According to DFT (r2SCAN), CeNiSi (P63/mmc) has a single-crystal elastic constant C44 of 42.93 GPa, a Poisson's ratio ν<sub>H</sub> in the Hill approximation of 0.342, a speed of sound (longitudinal, polycrystalline) of 4.902 km/s, a v<sub>t</sub> (polycrystal) of 2.402 km/s and a Θ<sub>D</sub> (elastic) of 303.2 K.
At the SevenNet-l3i5 (machine-learned potential) level, tetragonal Ti<sub>4</sub>CrCN<sub>4</sub> (I4mm) shows a single-crystal elastic constant C44 of 104.8 GPa, a Poisson's ratio ν<sub>H</sub> in the Hill approximation of 0.302, a speed of sound (longitudinal, polycrystalline) of 8.880 km/s, a v<sub>t</sub> (polycrystal) of 4.726 km/s and a Θ<sub>D</sub> (elastic) of 739.2 K.
At the SevenNet-l3i5 (machine-learned potential) level, Li4OBrI (I4mm) (remark: doubtful: it relaxed to a cell whose proportions differ from the given one's by over 8%) shows a single-crystal elastic constant C44 of 6.61 GPa, a Poisson's ratio ν<sub>H</sub> in the Hill approximation of 0.193, a speed of sound (longitudinal, polycrystalline) of 2.709 km/s, a v<sub>t</sub> (polycrystal) of 1.670 km/s and a Θ<sub>D</sub> (elastic) of 206.1 K.
At the MEAM (force field) level, rhombohedral Mn<sub>7</sub>Co (R-3m) shows a single-crystal elastic constant C44 of 33.47 GPa, a Poisson's ratio ν<sub>H</sub> in the Hill approximation of 0.384, a speed of sound (longitudinal, polycrystalline) of 5.071 km/s, a v<sub>t</sub> (polycrystal) of 2.198 km/s and a Θ<sub>D</sub> (elastic) of 321.5 K.
According to rVV10+U, trigonal LaMnSbO<sub>6</sub> (P312) has a single-crystal elastic constant C44 of 58.85 GPa, a largest local magnetic moment (spin contribution) of 2.924 μB, a Poisson's ratio ν<sub>H</sub> in the Hill approximation of 0.316, a speed of sound (longitudinal, polycrystalline) of 6.139 km/s, a v<sub>t</sub> (polycrystal) of 3.183 km/s and a Θ<sub>D</sub> (elastic) of 443.2 K.
According to hybrid DFT (HSE06), tetragonal KGaGeSe<sub>4</sub> (I-4) has a single-crystal elastic constant C44 of 10.91 GPa, a maximum phonon frequency at Γ (simulation cell) of 280.1 1/cm, a Poisson's ratio ν<sub>H</sub> in the Hill approximation of 0.262, a speed of sound (longitudinal, polycrystalline) of 2.995 km/s, a v<sub>t</sub> (polycrystal) of 1.702 km/s and a Θ<sub>D</sub> (elastic) of 180.5 K.
At the MACE-MPA-0 (machine-learned potential) level, tetragonal ScPt<sub>2</sub>Zn (P4/mmm) shows a single-crystal elastic constant C44 of 60.27 GPa and a Poisson's ratio ν<sub>H</sub> in the Hill approximation of 0.376.
According to PET-OMat-S (machine-learned potential), SrCa2LaRh (P4/mmm) has a single-crystal elastic constant C44 of 18.25 GPa, a Poisson's ratio ν<sub>H</sub> in the Hill approximation of 0.248, a speed of sound (longitudinal, polycrystalline) of 3.719 km/s, a v<sub>t</sub> (polycrystal) of 2.152 km/s and a Θ<sub>D</sub> (elastic) of 213.3 K.
According to SevenNet-l3i5 (machine-learned potential), rhombohedral Rh<sub>2</sub>NiAl<sub>4</sub> (R-3m) has a single-crystal elastic constant C44 of 30.17 GPa, a Poisson's ratio ν<sub>H</sub> in the Hill approximation of 0.382, a speed of sound (longitudinal, polycrystalline) of 5.758 km/s, a v<sub>t</sub> (polycrystal) of 2.515 km/s and a Θ<sub>D</sub> (elastic) of 346.7 K.
At the DFT (PBEsol) level, cubic Sr<sub>2</sub>Sn (Fm-3m) shows a single-crystal elastic constant C44 of 13.65 GPa, a Poisson's ratio ν<sub>H</sub> in the Hill approximation of 0.247, a speed of sound (longitudinal, polycrystalline) of 3.508 km/s, a v<sub>t</sub> (polycrystal) of 2.033 km/s and a Θ<sub>D</sub> (elastic) of 194.2 K.
At the N12 level, CdY2Ag (Fm-3m) shows a single-crystal elastic constant C44 of 38.83 GPa, a Poisson's ratio ν<sub>H</sub> in the Hill approximation of 0.318, a speed of sound (longitudinal, polycrystalline) of 3.882 km/s, a v<sub>t</sub> (polycrystal) of 2.005 km/s and a Θ<sub>D</sub> (elastic) of 230.3 K.
At the GFN1-xTB (tight binding) level, tetragonal Pb<sub>3</sub>HgSe<sub>4</sub> (P4/mmm) shows a single-crystal elastic constant C44 of 18.57 GPa, a Poisson's ratio ν<sub>H</sub> in the Hill approximation of 0.291, a speed of sound (longitudinal, polycrystalline) of 3.939 km/s, a v<sub>t</sub> (polycrystal) of 2.138 km/s and a Θ<sub>D</sub> (elastic) of 241.4 K.
At the PET-OMat-S (machine-learned potential) level, tetragonal Pd<sub>2</sub>NiRu<sub>5</sub> (I4/mmm) shows a single-crystal elastic constant C44 of 144.8 GPa, a Poisson's ratio ν<sub>H</sub> in the Hill approximation of 0.295, a speed of sound (longitudinal, polycrystalline) of 5.822 km/s, a v<sub>t</sub> (polycrystal) of 3.139 km/s and a Θ<sub>D</sub> (elastic) of 435.0 K.
According to PET-OMAD-S (machine-learned potential), Mg2SSe (R-3m) has a single-crystal elastic constant C44 of 48.23 GPa, a Poisson's ratio ν<sub>H</sub> in the Hill approximation of 0.233, a speed of sound (longitudinal, polycrystalline) of 6.162 km/s, a v<sub>t</sub> (polycrystal) of 3.638 km/s and a Θ<sub>D</sub> (elastic) of 451.6 K.
When CdSe (P63mc) is measured, the C44 is 13.17 GPa (hexagonal, single crystal, constant electric field), the Poisson's ratio is 0.38 (polycrystal, 295 K, from pulse-echo speeds of sound), the longitudinal speed of sound is 3.86 km/s (300 K), the transverse speed of sound is 1540 m/s (hexagonal, class 6mm, piezoelectrically stiffened shear mode v4D) and the Debye temperature is 181 K. According to PET-OMAD-S (machine-learned potential), wurtzite CdSe (P6<sub>3</sub>mc) has a single-crystal elastic constant C44 of 12.45 GPa, a Poisson's ratio ν<sub>H</sub> in the Hill approximation of 0.373, a speed of sound (longitudinal, polycrystalline) of 3.528 km/s, a v<sub>t</sub> (polycrystal) of 1.587 km/s and a Θ<sub>D</sub> (elastic) of 175.1 K.
According to DFT (PBEsol), L12 YAl<sub>3</sub> has a single-crystal elastic constant C44 of 67.72 GPa, a Poisson's ratio ν<sub>H</sub> in the Hill approximation of 0.182, a speed of sound (longitudinal, polycrystalline) of 6.714 km/s, a v<sub>t</sub> (polycrystal) of 4.185 km/s and a Θ<sub>D</sub> (elastic) of 516.6 K.
At the PET-OMat-S (machine-learned potential) level, rhombohedral Ta<sub>4</sub>TiC<sub>5</sub> (R-3m) shows a single-crystal elastic constant C44 of 208.2 GPa, a Poisson's ratio ν<sub>H</sub> in the Hill approximation of 0.250, a speed of sound (longitudinal, polycrystalline) of 6.575 km/s, a v<sub>t</sub> (polycrystal) of 3.797 km/s and a Θ<sub>D</sub> (elastic) of 563.6 K.
At the DFT (PBEsol) level, tetragonal CsRbH<sub>2</sub>Br<sub>4</sub> (I422) shows a single-crystal elastic constant C44 of 4.80 GPa, a maximum phonon frequency at Γ (simulation cell) of 1006 1/cm, a Poisson's ratio ν<sub>H</sub> in the Hill approximation of 0.303, a speed of sound (longitudinal, polycrystalline) of 2.295 km/s, a v<sub>t</sub> (polycrystal) of 1.220 km/s and a Θ<sub>D</sub> (elastic) of 128.0 K.
According to SevenNet-l3i5 (machine-learned potential), HfCuSn (P-6m2) has a single-crystal elastic constant C44 of 48.91 GPa, a Poisson's ratio ν<sub>H</sub> in the Hill approximation of 0.365, a speed of sound (longitudinal, polycrystalline) of 3.944 km/s, a v<sub>t</sub> (polycrystal) of 1.819 km/s and a Θ<sub>D</sub> (elastic) of 228.5 K.
At the MACE-MPA-0 (machine-learned potential) level, hexagonal NaICl<sub>2</sub> (P6<sub>3</sub>/mmc) shows a single-crystal elastic constant C44 of 1.04 GPa, a Poisson's ratio ν<sub>H</sub> in the Hill approximation of 0.355, a speed of sound (longitudinal, polycrystalline) of 2.557 km/s, a v<sub>t</sub> (polycrystal) of 1.212 km/s and a Θ<sub>D</sub> (elastic) of 124.4 K.
At the PET-MAD-S 1.6 (machine-learned potential) level, rhombohedral RbTaBr<sub>6</sub> (R-3m) shows a single-crystal elastic constant C44 of 6.78 GPa and a Poisson's ratio ν<sub>H</sub> in the Hill approximation of 0.364.
According to PET-OMAD-S (machine-learned potential), HgBe4SSe4 (R3m) has a single-crystal elastic constant C44 of 32.93 GPa, a Poisson's ratio ν<sub>H</sub> in the Hill approximation of 0.275, a speed of sound (longitudinal, polycrystalline) of 4.691 km/s, a v<sub>t</sub> (polycrystal) of 2.613 km/s and a Θ<sub>D</sub> (elastic) of 329.1 K.
When YMg (Pm-3m) is measured, the C44 is 39 GPa. At the vdW-DF-cx level, CsCl-type YMg shows a single-crystal elastic constant C44 of 39.8 GPa and a single-crystal elastic constant C66 of 39.8 GPa.
At the PET-OMAD-S (machine-learned potential) level, rhombohedral Ge<sub>4</sub>Te<sub>3</sub>Se (R3m) shows a single-crystal elastic constant C44 of 39.50 GPa, a maximum phonon frequency at Γ (simulation cell) of 155.9 1/cm, an E<sub>mix</sub> (ref. GeTe and GeSe, both R3m) of 12.50 meV atom⁻¹, a Poisson's ratio ν<sub>H</sub> in the Hill approximation of 0.244, a speed of sound (longitudinal, polycrystalline) of 3.456 km/s and a v<sub>t</sub> (polycrystal) of 2.012 km/s.
According to SOGGA11, cubic Ca<sub>2</sub>AuP (Fm-3m) has a single-crystal elastic constant C44 of 21.16 GPa, a Poisson's ratio ν<sub>H</sub> in the Hill approximation of 0.241, a speed of sound (longitudinal, polycrystalline) of 4.026 km/s, a v<sub>t</sub> (polycrystal) of 2.350 km/s and a Θ<sub>D</sub> (elastic) of 269.5 K.
According to PET-OMat-S (machine-learned potential), rhombohedral Hf<sub>6</sub>NO (R-3) has a single-crystal elastic constant C44 of 88.72 GPa, a Poisson's ratio ν<sub>H</sub> in the Hill approximation of 0.272, a speed of sound (longitudinal, polycrystalline) of 4.326 km/s, a v<sub>t</sub> (polycrystal) of 2.421 km/s and a Θ<sub>D</sub> (elastic) of 309.9 K.
At the PET-OMat-S (machine-learned potential) level, tetragonal ScZr<sub>2</sub>HgN (P4/mmm) shows a single-crystal elastic constant C44 of 79.80 GPa, a Poisson's ratio ν<sub>H</sub> in the Hill approximation of 0.263, a speed of sound (longitudinal, polycrystalline) of 5.345 km/s, a v<sub>t</sub> (polycrystal) of 3.030 km/s and a Θ<sub>D</sub> (elastic) of 382.9 K.
At the MACE-MPA-0 (machine-learned potential) level, rhombohedral Sr<sub>2</sub>IrCu (R3m) shows a single-crystal elastic constant C44 of 4.97 GPa and a Poisson's ratio ν<sub>H</sub> in the Hill approximation of 0.291.
At the PET-OMat-S (machine-learned potential) level, Ni2CuSn (P4/mmm) shows a single-crystal elastic constant C44 of 75.10 GPa, a Poisson's ratio ν<sub>H</sub> in the Hill approximation of 0.328, a speed of sound (longitudinal, polycrystalline) of 4.885 km/s, a v<sub>t</sub> (polycrystal) of 2.469 km/s and a Θ<sub>D</sub> (elastic) of 347.6 K.
At the PET-OMat-S (machine-learned potential) level, trigonal AcRuCoO<sub>6</sub> (P312) shows a single-crystal elastic constant C44 of 43.03 GPa, a Poisson's ratio ν<sub>H</sub> in the Hill approximation of 0.355, a speed of sound (longitudinal, polycrystalline) of 5.224 km/s, a v<sub>t</sub> (polycrystal) of 2.477 km/s and a Θ<sub>D</sub> (elastic) of 349.4 K.
According to DFT (PBEsol), Ti2NbGa (Fm-3m) has a single-crystal elastic constant C44 of 86.49 GPa, an isotropically averaged Drude plasma energy of 4.550 eV, a ρ<sub>0λ</sub> averaged over transport directions of 9.555 10⁻¹⁶ Ω m², a Poisson's ratio ν<sub>H</sub> in the Hill approximation of 0.318, a speed of sound (longitudinal, polycrystalline) of 5.771 km/s and a v<sub>t</sub> (polycrystal) of 2.981 km/s.
At the MACE-MPA-0+D3(BJ) (machine-learned potential) level, trigonal ScY<sub>3</sub>Ga<sub>2</sub>N<sub>6</sub> (P3m1) shows a single-crystal elastic constant C44 of 52.98 GPa, a Poisson's ratio ν<sub>H</sub> in the Hill approximation of 0.352, a speed of sound (longitudinal, polycrystalline) of 5.655 km/s, a v<sub>t</sub> (polycrystal) of 2.701 km/s and a Θ<sub>D</sub> (elastic) of 365.1 K.